Simulation summary

Compound  Space group  Case  Functional  Remark  Result  expt.
AgBrSb2Se3  C2/m  -  r2SCAN+rVV10  -  net moment 0.00 μB/atom  -
2H-CGe  -  -  HSE06  -  computed smallest direct gap 3.961 eV  -
zirconium tin sulfide ZrSn2S6  C2/m  ultrathin sheet, 2-layer  MACE-MPA-0+D3(BJ) (machine-learned potential)  -  cleavage energy 0.40 J/m2  -
AlGeNaO4  Pc  -  r2SCAN  -  density 3.16 g/cm³; cohesive energy 5.26 eV/atom  -
TaO(PO4)  P21  -  r2SCAN  -  density 5.42 g/cm³; cohesive energy 6.42 eV/atom  -
Ba2HP  R-3m  -  HSE06  -  computed least direct gap 2.03 eV  -
intermetallic BaAuBi  P63/mmc  -  r2SCAN  -  volume 33.0 Å³/atom  volume 31.84 Å³/atom (diffraction)
Rh3Te4  C2/m  -  PBE  -  volume 22.5 Å³/atom  -
uranium tin telluride USnTe  P4/nmm  -  r2SCAN+rVV10  -  energy of formation -0.75 eV/atom  -
TlCu3S2  C2/m  -  r2SCAN  -  energy of formation -0.29 eV/atom  formation enthalpy -0.275 eV/atom (298 K, EMF)
anti-CdCl2-type Cs2O  -  3 GPa  PBEsol  -  volume 28.0 Å³/atom  Cs2O (R-3m) at ambient pressure: volume 33.10 Å³/atom (diffraction)
manganese cobalt boride MnCo2B3  Pnma  -  r2SCAN  -  largest atomic moment 2.24 μB; magnetisation 0.63 T; size of the spin polarisation at Fermi level 16 %; lead of parallel spins over the best other order 31 meV per magnetic atom  -
tetragonal F4PbSn  -  -  HSE06  -  electronic permittivity 3.25; lowest optical vibration at Γ -54 cm⁻¹; highest vibration at Γ, with the longitudinal shift 448 cm⁻¹  -
lithium silver boride Li4AgB4  P-3m1  -  r2SCAN  -  density 2.80 g/cm³; energy above competing phases 50 meV/atom; cohesive energy 3.95 eV/atom; states at Fermi level 0.19 per eV per atom  -
iron hafnium telluride FeHfTe  P-3m1  -  r2SCAN+rVV10  -  energy of formation -0.41 eV/atom  -
TiTaP  P-62m  -  r2SCAN  -  largest atomic moment 0.30 μB; magnetisation 0.13 T; size of the spin polarisation at Fermi level 13 %; lead of parallel spins over the best other order 4.1 meV per magnetic atom  -
Sc2Te3  Fddd  -  r2SCAN+rVV10  -  energy of formation -1.44 eV/atom  -
purple plague (Al2Au)  Fm-3m  +2% isotropic strain within the (001) plane  AM05  -  volume 18.4 Å³/atom  unstrained Al2Au (Fm-3m): volume 18.00 Å³/atom (diffraction)
lead cadmium selenide Pb3CdSe4  C2/m  under biaxial strain of +3% in the (100) plane, other dimensions fixed  r2SCAN  -  computed smallest direct gap 1.334 eV  -
cesium rubidium chromium oxide Cs2RbCrO4  P21  -  r2SCAN+U  -  energy of formation -1.97 eV/atom  -
fluorite CdF2  Fm-3m  +0.8% biaxial strain in the (001) plane  MS2  -  volume 13.3 Å³/atom  unstrained CdF2 (Fm-3m): volume 13.03 Å³/atom (diffraction)
scandium gallium nitride ScGaN2  P3m1  -  LDA  doubtful  hole mass (harmonic mean over directions) 0.734 m_e  -
intermetallic Li3NdBi2  P-3m1  -  PBEsol  -  rise of pressure for each kelvin at fixed volume and 300 K by PBEsol 2.51 MPa/K; adiabatic warming under pressure at 300 K by PBEsol 11.3 K/GPa  -
ThAg2P2  P-3m1  -  r2SCAN, of the electrons alone, at long wavelengths  -  refractive index 3.820; birefringence 0.152  -